DFT results

When orthorhombic LaInO3 in Pnma is calculated with harmonic phonons in HSE06 (as a correction to r2SCAN's), the vibrational contribution to the entropy at T = 298 K at the HSE06 level is 120.0 J/(mol K), the lattice heat capacity at 298 K from HSE06 harmonic phonons is 104.0 J/(mol K), the first phononic band gap edge ratio ω_top/ω_bottom from HSE06 (1 when there is no gap) is 1.04, the HSE06 highest zone-center phonon frequency without the non-analytical correction is 618 cm⁻¹, the largest imaginary phonon frequency (HSE06, given as negative, 0 if none) is 0 cm⁻¹ and the wavenumber of the lowest-lying q = 0 optical phonon at the HSE06 level (negative for an unstable mode) is 74 cm⁻¹.
When BeGa2O4 in P2_1/m, #11 is calculated with harmonic phonons in HSE06 (as a correction to r2SCAN's), the vibrational contribution to the entropy at T = 298 K at the HSE06 level is 108.5 J/(mol K), the lattice heat capacity at 298 K from HSE06 harmonic phonons is 117.6 J/(mol K), the first phononic band gap edge ratio ω_top/ω_bottom from HSE06 (1 when there is no gap) is 1, the HSE06 highest zone-center phonon frequency without the non-analytical correction is 870 cm⁻¹, the largest imaginary phonon frequency (HSE06, given as negative, 0 if none) is 0 cm⁻¹ and the wavenumber of the lowest-lying q = 0 optical phonon at the HSE06 level (negative for an unstable mode) is 80 cm⁻¹.
Experiment gives BaO (Fm-3m) a standard entropy of 70.2 J/(mol K) (298 K), a heat capacity of 47.78 J/(mol K) and a highest zone-centre phonon of 146 cm⁻¹ (infrared TO mode). We ran harmonic phonons in HSE06 (as a correction to r2SCAN's) on rock-salt BaO in Fm-3m and found that its vibrational contribution to the entropy at T = 298 K at the HSE06 level is 73.0 J/(mol K), its lattice heat capacity at 298 K from HSE06 harmonic phonons is 47.0 J/(mol K), its first phononic band gap edge ratio ω_top/ω_bottom from HSE06 (1 when there is no gap) is 1, its HSE06 highest zone-center phonon frequency without the non-analytical correction is 96 cm⁻¹, its largest imaginary phonon frequency (HSE06, given as negative, 0 if none) is 0 cm⁻¹ and its wavenumber of the lowest-lying q = 0 optical phonon at the HSE06 level (negative for an unstable mode) is 96 cm⁻¹.
As measured, MoO3 (Pnma) has a highest zone-centre phonon of 996 cm⁻¹ (298 K, b_u Mo-O stretch, infrared). As measured, MoO3 (orthorhombic, Pnma) has a standard entropy of 77.7 J/(mol K) (298 K) and a heat capacity of 75 J/(mol K) (298 K). We ran harmonic phonons in HSE06 (as a correction to r2SCAN's) on MoO3 in Pbcn, #60 and found that its vibrational contribution to the entropy at T = 298 K at the HSE06 level is 75.6 J/(mol K), its lattice heat capacity at 298 K from HSE06 harmonic phonons is 71.6 J/(mol K), its first phononic band gap edge ratio ω_top/ω_bottom from HSE06 (1 when there is no gap) is 1, its HSE06 highest zone-center phonon frequency without the non-analytical correction is 1081 cm⁻¹, its largest imaginary phonon frequency (HSE06, given as negative, 0 if none) is 0 cm⁻¹ and its wavenumber of the lowest-lying q = 0 optical phonon at the HSE06 level (negative for an unstable mode) is 25 cm⁻¹.
We ran harmonic phonons in HSE06 (as a correction to r2SCAN's) on Li2O3Pd in C2/m, #12 and found that its vibrational contribution to the entropy at T = 298 K at the HSE06 level is 94.2 J/(mol K), its lattice heat capacity at 298 K from HSE06 harmonic phonons is 111.6 J/(mol K), its first phononic band gap edge ratio ω_top/ω_bottom from HSE06 (1 when there is no gap) is 1, its HSE06 highest zone-center phonon frequency without the non-analytical correction is 613 cm⁻¹, its largest imaginary phonon frequency (HSE06, given as negative, 0 if none) is 0 cm⁻¹ and its wavenumber of the lowest-lying q = 0 optical phonon at the HSE06 level (negative for an unstable mode) is 161 cm⁻¹.
We ran harmonic phonons in HSE06 (as a correction to r2SCAN's) on GaO6Y3 in Cmc2_1, #36 and found that its vibrational contribution to the entropy at T = 298 K at the HSE06 level is 195 J/(mol K), its lattice heat capacity at 298 K from HSE06 harmonic phonons is 196 J/(mol K), its first phononic band gap edge ratio ω_top/ω_bottom from HSE06 (1 when there is no gap) is 1.07, its HSE06 highest zone-center phonon frequency without the non-analytical correction is 685 cm⁻¹, its largest imaginary phonon frequency (HSE06, given as negative, 0 if none) is 0 cm⁻¹ and its wavenumber of the lowest-lying q = 0 optical phonon at the HSE06 level (negative for an unstable mode) is 94 cm⁻¹.
When Ba3Sr4O7 in Immm is calculated with harmonic phonons in HSE06 (as a correction to r2SCAN's), the vibrational contribution to the entropy at T = 298 K at the HSE06 level is 447 J/(mol K), the lattice heat capacity at 298 K from HSE06 harmonic phonons is 321 J/(mol K), the first phononic band gap edge ratio ω_top/ω_bottom from HSE06 (1 when there is no gap) is 1, the HSE06 highest zone-center phonon frequency without the non-analytical correction is 445 cm⁻¹, the largest imaginary phonon frequency (HSE06, given as negative, 0 if none) is 0 cm⁻¹ and the wavenumber of the lowest-lying q = 0 optical phonon at the HSE06 level (negative for an unstable mode) is 53 cm⁻¹.
When monoclinic As2Zn is calculated with harmonic phonons in HSE06 (as a correction to r2SCAN's), the vibrational contribution to the entropy at T = 298 K at the HSE06 level is 101.1 J/(mol K), the lattice heat capacity at 298 K from HSE06 harmonic phonons is 69.9 J/(mol K), the first phononic band gap edge ratio ω_top/ω_bottom from HSE06 (1 when there is no gap) is 1, the HSE06 highest zone-center phonon frequency without the non-analytical correction is 277 cm⁻¹, the largest imaginary phonon frequency (HSE06, given as negative, 0 if none) is 0 cm⁻¹ and the wavenumber of the lowest-lying q = 0 optical phonon at the HSE06 level (negative for an unstable mode) is 55 cm⁻¹.
We ran harmonic phonons in HSE06 (as a correction to r2SCAN's) on AlB6BiO18Sr6 in R-3, #148 and found that its vibrational contribution to the entropy at T = 298 K at the HSE06 level is 621 J/(mol K), its lattice heat capacity at 298 K from HSE06 harmonic phonons is 541 J/(mol K), its first phononic band gap edge ratio ω_top/ω_bottom from HSE06 (1 when there is no gap) is 1.07, its HSE06 highest zone-center phonon frequency without the non-analytical correction is 1361 cm⁻¹, its largest imaginary phonon frequency (HSE06, given as negative, 0 if none) is 0 cm⁻¹ and its wavenumber of the lowest-lying q = 0 optical phonon at the HSE06 level (negative for an unstable mode) is 72 cm⁻¹.
In experiments on ZnTiO3 (R-3), the standard entropy is 95 J/(mol K) (298 K). When ilmenite-type ZnTiO3 in R-3 is calculated with harmonic phonons in HSE06 (as a correction to r2SCAN's), the vibrational contribution to the entropy at T = 298 K at the HSE06 level is 91.5 J/(mol K), the lattice heat capacity at 298 K from HSE06 harmonic phonons is 95.0 J/(mol K), the first phononic band gap edge ratio ω_top/ω_bottom from HSE06 (1 when there is no gap) is 1, the HSE06 highest zone-center phonon frequency without the non-analytical correction is 719 cm⁻¹, the largest imaginary phonon frequency (HSE06, given as negative, 0 if none) is 0 cm⁻¹ and the wavenumber of the lowest-lying q = 0 optical phonon at the HSE06 level (negative for an unstable mode) is 134 cm⁻¹.